Calculated properties

| Crystal | Symmetry | System | Functional | Remark | Result | experimental value |
|---|---|---|---|---|---|---|
| scheelite ScVO₄ | - | - | HSE06 | - | calculated band gap 3.98 eV | ScVO4 (I41/amd): optical gap 3.49 eV (77 K, lowest band of the luminescence excitation spectrum) |
| MgI2 on PbBi2Te4 | - | - | r²SCAN+rVV10 | - | binding energy 10.4 meV/Å²; spacing 3.78 Å; interface dipole -0.118 eV | - |
| (010)-oriented Ba₂Ag surface | Pnma | 7.1 Å thick | r2SCAN | - | density of states within about 0.2 eV of the Fermi level 1.103 states/eV per atom | - |
| CaAg₂SnF₈ | P2/m | - | r2SCAN | - | electrons per atom (filled shells, F 2p) 5.7; band centre from the valence band top (filled shells, F 2p) -4.36 eV | - |
| Na3PaO4 | I4/mmm | (001) surface | r2SCAN | - | surface energy 0.79 J/m² | - |
| FrMoCl₆ | C2/c | - | r²SCAN+U+rVV10 | - | sizes of spin moments (with spin-orbit coupling, Mo) 0.77 μB; net spin moment (with spin-orbit coupling) 1.00 μB per formula unit | - |
| CdZnSe₂ | I4̄2d | Cd antisite on the Zn site, Δμ at the growth limit of lowest defect ΔH_f | r²SCAN+rVV10 with HSE06 band edges | - | formation energy with Fermi level in mid gap 0.10 eV | - |
| Y3SeS2 | Immm | - | r2SCAN | - | elastic constant (C44) 25.4 GPa; elastic constant (C55) 99.0 GPa; elastic constant (C66) 24.4 GPa | - |
| Zr2GeSnO8 | I-4 | - | HSE06+BSE | - | binding energy of the lowest direct exciton 0.576 eV; energy of the lowest bright exciton 4.921 eV; refractive index at 589 nm with excitons 2.223 | - |
| Ca2Pt3Zn | R-3m | - | PET-OMAD-S (machine-learned potential) | - | shear modulus (Hill average) 52.09 GPa; Young's modulus (Hill average) 136.4 GPa; elastic constant C11 217.6 GPa; elastic constant C12 81.03 GPa; elastic constant C13 70.41 GPa; elastic constant C33 199.7 GPa | - |
| Rb₂BeBr₄ | P2₁/m | - | r²SCAN+rVV10 | - | electron mass (along [10−1]) 0.35 m_e; electron mass (at 20° from [101]) 0.37 m_e; electron mass (along b) 0.38 m_e | - |
| TlAgO₂ | R3̄m | - | r2SCAN | - | interband onset 2.00 eV; sunlight absorbed by an opaque piece 81 %; daylight through a 10 nm film 75 %; width of hyperbolic range 0.00 eV; mean interband ε2 from 800 to 2500 nm 0.40 | - |
| VRh₄Zn₂Ga | P4/mmm | - | r2SCAN | - | unscreened plasma energy of free electrons 3.09 eV; least unscreened plasma energy over polarisations 2.88 eV; lowest plasmon 14.09 eV; sunlight absorbed by an opaque piece 43 %; daylight through a 10 nm film 13 %; width of hyperbolic range 0.00 eV | - |
| Hg₂Sn₂S₃Te | Cm | - | PBEsol | - | volume 24.3 Å³ per atom | - |
| RbAcSnSe₃ | P2₁/m | - | r²SCAN+rVV10 | - | electrons per atom (filled shells, Rb 4p) 6.0; band centre from the valence band top (filled shells, Rb 4p) -10.92 eV; electrons per atom (filled shells, Ac 6d) 1.8; electrons per atom (filled shells, Ac 5f) 0.4; band centre from the valence band top (filled shells, Ac 5f) -2.14 eV; electrons per atom (filled shells, Sn 5s) 1.7 | - |
| Cr4OF11 | C2 | - | r²SCAN+U | - | elastic constant (C46) 33.4 GPa | - |
| LiBeP | P4/nmm | Al on Be's site | DD-RSH-CAM | - | transition level above valence band (+1/0) 1.90 eV; transition level below conduction band (+1/0) 0.02 eV | - |
| amorphous Al0.6Hf0.4O1.7 on GaN | - | - | r²SCAN with hybrid band edges | a learned potential made the glass | hole barrier 1.29 eV | - |
| Sn₆P₂Se₃S | C2/m | - | r²SCAN+rVV10 | - | plasma frequency 4.17 eV; rms Fermi velocity 6.65 ×10⁵ m/s; resistivity times mean free path 20.3 ×10⁻¹⁶ Ω m²; lowest plasma frequency 3.60 eV; highest plasma frequency 4.43 eV; resistivity times mean free path along best axis 18.2 ×10⁻¹⁶ Ω m² | - |
| Ag₂CdGeTeSe₃ | Cm | N at the Te position, Δμ at the growth limit of lowest defect ΔH_f | r²SCAN+rVV10 with HSE06 band edges | - | formation energy with Fermi level in mid gap 3.03 eV | - |
| Ag2MgGeO4 | Pc | - | r²SCAN+rVV10 | - | energy of formation -1.51 eV per atom | - |
| (110)-oriented ScIr₇ surface | Fm3̄m | - | r2SCAN | - | work function 4.66 eV | - |
| a-SnO₂–Ga₂O₃–In₂O₃–ZnO (71.8 mol% SnO₂, 10.6 mol% Ga₂O₃, 7.1 mol% In₂O₃, 10.6 mol% ZnO) | - | - | r²SCAN+rVV10 | a learned potential made the glass; this method failed its lab check; its conductivities tend to be low | Allen-Feldman thermal conductivity at 300 K 0.824 W/(m K); thermal diffusivity at 300 K 0.327 mm²/s | - |
| Tl₂PdPt₃S₆ | P3̄m1 | - | r2SCAN | - | energy of formation -0.51 eV per atom | - |